DFT results

When Ga₂InN₃ in P3m1 is calculated with MACE-MPA-0 (machine-learned potential), the cell volume per atom is 13.0 Å^3/atom.
When MoSi2-type Al₂Os ((110)-plane biaxial strain: -0.5%) is calculated with GW (G0W0@PBEsol), the theoretical VBM–CBM gap is 0.91 eV.
When C₂GePb in P-4m2 is calculated with GW (G0W0@PBE), the theoretical VBM–CBM gap is 0.93 eV.
When H₆Rb₂Si in Fm-3m is calculated with DFT-r2SCAN, the heat of formation is -0.26 eV per atom.
We ran r2SCAN+rVV10 on Ag₂BKS₃ in Pmmn and found that its theoretical minimum vertical gap between the valence and conduction bands is 1.29 eV.
We ran DFT-r2SCAN on Cl₂CuHg₂ in P-4m2 and found that its spectral width of the hyperbolic region is 0.00 eV, its C*ab is 7, its L* value is 72, its colour coordinate a* is 0.00, its b* (yellowness/blueness) is 7 and its minimum plasma frequency over polarization directions is 0.96 eV.
When Lu₂Ni₂Zn in Immm is calculated with DFT-r2SCAN, the calculated density is 10.34 g cm⁻³, the E_hull (compound itself excluded from the hull) is -19 meV per atom, the cohesive energy is 4.37 eV per atom and the electronic density of states at the Fermi level N(EF) is 0.51 per eV per atom.
We ran DD-r2SCANH with spin-orbit coupling on La3CI6 in P-1 and found that its difference between the lowest direct and fundamental band gaps (E_dir − Eg) in DD-r2SCANH is 0.01 eV.
When a (110)-oriented surface of B2 MnNi (12.2 Å slab) is calculated with DFT-PBEsol, the mean nearest-neighbour (NN) spacing is 2.449 angstrom, the vertical distance between the film's topmost and bottommost nuclei is 10.28 angstrom and the smallest interatomic separation is 2.374 angstrom.
We ran DFT-HSE06 on cubic perovskite thallium magnesium fluoride and found that its theoretical minimum vertical gap between the valence and conduction bands is 5.35 eV and its bandgap calculated with spin–orbit coupling (SOC) is 4.99 eV.
We ran r2SCAN+U on NaO₆SiV₂ in Cc and found that its calculated density is 3.63 g cm⁻³.
When K2CuAlP2 in Ibam is calculated with DFT-r2SCAN, the magnetic moment is 0.00 μB/atom.
When ZrMoGeSi3 in Amm2 is calculated with PET-OMat-S (machine-learned potential), the heat of formation is -0.31 eV per atom.
When gallium antimonide (+0.75% [111] uniaxial strain) is calculated with DFT-PBEsol, the lattice parameter a is 6.115 angstrom, the calculated density is 5.562 g cm⁻³, the mean nearest-neighbour (NN) spacing is 2.646 angstrom, the shortest Sb–neighbor distance in the first coordination shell is 2.646 angstrom, the largest Sb–ligand distance in the first coordination shell is 2.655 angstrom and the mean lateral strain ε_lat is -0.213 %. Measurements on unstrained GaSb (F-43m) find a = 6.095 Å (298 K) and a density of 5.6137 g/cm³ (single crystal, 298 K).
When Si₃Sn in P3m1 is calculated with DFT-PBEsol, the VRH shear modulus G is 41.15 GPa, the aggregate Young's modulus Y (VRH) is 104.1 GPa, the C11 is 128.9 GPa, the C12 is 53.13 GPa, the C13 is 32.81 GPa and the C33 is 168.1 GPa.
When CoF₆Fe in P2/c is calculated with r2SCAN+U, the cell volume per atom is 13.1 Å^3/atom.
When InN₃Sc₂ in P-3m1 is calculated with PBEsol on HSE06 bands+SOC, the electron mobility averaged over all directions at 300 K is 193.6 cm² V⁻¹ s⁻¹, the electron mobility in the ab plane at 300 K is 201.6 cm² V⁻¹ s⁻¹, the μe,∥c (300 K) is 177.7 cm² V⁻¹ s⁻¹, the isotropically averaged hole mobility (T = 300 K) is 197.5 cm² V⁻¹ s⁻¹, the μh in the basal plane at 300 K is 240.4 cm² V⁻¹ s⁻¹ and the c-axis μp at 300 K is 111.7 cm² V⁻¹ s⁻¹.
We ran r2SCAN+rVV10 fit to orders, Monte Carlo on MnNaSb in P4/nmm (transition: Néel) and found that its Néel temperature from energy mapping is 396 K. Experiment gives MnNaSb (P4/nmm) a Néel temperature of 380 K (PbFCl type).
When ReSTe in F-43m is calculated with DFT-r2SCAN, the magnetic moment is 0.00 μB/atom.
When Ba₂O₆SbTl in R-3 is calculated with DFT-HSE06, the theoretical VBM–CBM gap is 1.52 eV.
We ran DFT-r2SCAN on In₃Li₃Mo₂O₁₂ in R3 and found that its cell volume per atom is 11.1 Å^3/atom.
We ran DFT-r2SCAN on FeRh₂Ti in Fm-3m and found that its calculated density is 9.22 g cm⁻³, its E_hull (compound itself excluded from the hull) is 85 meV per atom, its cohesive energy is 5.59 eV per atom and its electronic density of states at the Fermi level N(EF) is 1.05 per eV per atom.
We ran GFN1-xTB (tight binding) on gallium nitride (under 9 GPa) and found that its cell volume per atom is 12.0 Å^3/atom. Experimentally, GaN (P63mc) at ambient pressure has a volume of 11.52 Å³/atom (diffraction).
When Na₂O₁₅W₅ in I4mm (without spin polarization) is calculated with DFT-r2SCAN, the theoretical VBM–CBM gap is 0.00 eV.
When Pt₄RbSb₂ in C2/m is calculated with r2SCAN+rVV10, the cell volume per atom is 22.7 Å^3/atom.
We ran DFT-r2SCAN on alpha-lanthanum sulfide and found that its theoretical minimum vertical gap between the valence and conduction bands is 1.35 eV. Measurements on La2S3 (γ, Th3P4-defect structure, I-43d) find an optical gap of 2.8 eV.
We ran PET-OMAD-S (machine-learned potential) on stishovite (silica) in P4₂/mnm and found that its C44 is 236.2 GPa, its isotropic Poisson ratio (VRH) is 0.208, its longitudinal sound speed in the polycrystalline material is 11.43 km/s, its transverse wave speed cT in a polycrystalline solid is 6.935 km/s and its Debye temperature (elastic) is 1147 K. Experiment gives it a C44 of 258 GPa (single crystal, Brillouin scattering), a Poisson's ratio of 0.204 (ultrasonic sound velocities), a longitudinal speed of sound of 11.92 km/s (stishovite, 300 K), a transverse speed of sound of 7.174 km/s (polycrystal, ultrasonic) and a Debye temperature of 1217 K (stishovite, 298 K, from elastic constants, from room-temperature elastic moduli).
We ran isotropic Eliashberg theory in PBEsol on 1T-TiTe2 in P-3m1 and found that its isotropic Migdal–Eliashberg critical temperature is 0.1 K.
We ran DFT-r2SCAN on a (001)-oriented surface of Al₂Ir₂Sr in P4/nmm and found that its surface formation energy is 1.28 J/m2.
We ran DFT-r2SCAN on InPd₃Se₂Tl in R-3m and found that its heat of formation is -0.45 eV per atom.
When MgGeP2 in I-42d is calculated with PET-OMAD-S (machine-learned potential), the C44 is 41.29 GPa, the isotropic Poisson ratio (VRH) is 0.306, the longitudinal sound speed in the polycrystalline material is 5.970 km/s, the transverse wave speed cT in a polycrystalline solid is 3.157 km/s and the Debye temperature (elastic) is 375.3 K.
We ran DFT-PBEsol on PtNiAl3 in P3m1 (remark: without LO-TO splitting) and found that its maximum zone-center phonon frequency (no LO-TO splitting) is 385 1/cm.